{"formula": "Fe4HgSb12", "sg": "No. 204", "case": "double counting: fixed, kelvin: 600", "xc": "PBEsol+DMFT at 600 K with a fixed double counting, paramagnetic", "energy gap from paramagnetic DMFT [eV]": 0.0, "DMFT mass renormalization": 2.0, "DMFT electronic specific heat coefficient per formula unit [mJ/(mol K²)]": 163.7, "maximum persistent local moment μ_loc (one Cartesian component, paramagnetic DMFT) [μ_B]": 1.1, "max. local √⟨m_z²⟩ (DMFT) [μ_B]": 1.90}
{"formula": "molybdenum dibromide dioxide (MoO2Br2)", "sg": "No. 9", "xc": "hybrid DFT (HSE06)", "calculated bandgap energy [eV]": 1.87}
{"formula": "SrGe2Cl4", "sg": "No. 164", "xc": "HSEsol", "net magnetization [Bohr magnetons per atom]": 0.00}
{"formula": "thallium oxychloride (TlOCl)", "sg": "No. 166", "xc": "an optimally tuned hybrid (PBE-based, with a spin-orbit correction)", "calculated Eg^dir − Eg (optimally tuned hybrid) [eV]": 0.08}
{"formula": "In6AlIrSiO8", "sg": "No. 216", "xc": "DFT (PBE)", "net magnetization [Bohr magnetons per atom]": 0.00}
{"formula": "NbSiAs", "sg": "P4/nmm", "case": "+1% biaxial strain in the (001) plane", "observed": "unstrained NbSiAs (P4/nmm): volume 16.04 Å³/atom (diffraction)", "xc": "MACE-MPA-0 (machine-learned potential)", "volume [Å^3/atom]": 16.7}
{"formula": "thallium(III) chloride (TlCl3)", "sg": "No. 139", "xc": "G0W0 with spin-orbit coupling", "calculated bandgap energy [eV]": 4.28}
{"formula": "BNH", "sg": "No. 156", "xc": "hybrid DFT (HSE06)", "calculated smallest direct band-gap energy Eg,dir [eV]": 7.54}
{"formula": "NiPdS2", "sg": "No. 115", "xc": "DFT (r2SCAN)", "net magnetization [Bohr magnetons per atom]": 0.00}
{"formula": "TaNbC2", "sg": "P4/mmm", "xc": "DFT (PBE)", "volume [Å^3/atom]": 11.3}
{"formula": "SrGa4", "sg": "No. 139", "xc": "DFT (r2SCAN)", "formation energy per atom [eV atom⁻¹]": -0.48}
{"formula": "Au2SnSb3", "sg": "No. 148", "xc": "r2SCAN+rVV10", "volume [Å^3/atom]": 24.9}